Computed values

gamma′-TaCo₃, +1.5% (001) biaxial strain; vdW-DF-cx; volume per atom: 11.8 Å^3/atom; vs experimental value: unstrained TaCo3 (Pm-3m): volume 12.36 Å³/atom (diffraction)
ordered MgS₀.₆Se₀.₂Te₀.₂ (space group Imm2, No. 44); HSE06; volume per atom: 25.4 Å^3/atom
Na₂MnV₂S₆ (space group C2/m, No. 12); r²SCAN; volume per atom: 19.2 Å^3/atom
Mo₄Si (space group R3̄c, No. 167); r²SCAN; volume per atom: 14.9 Å^3/atom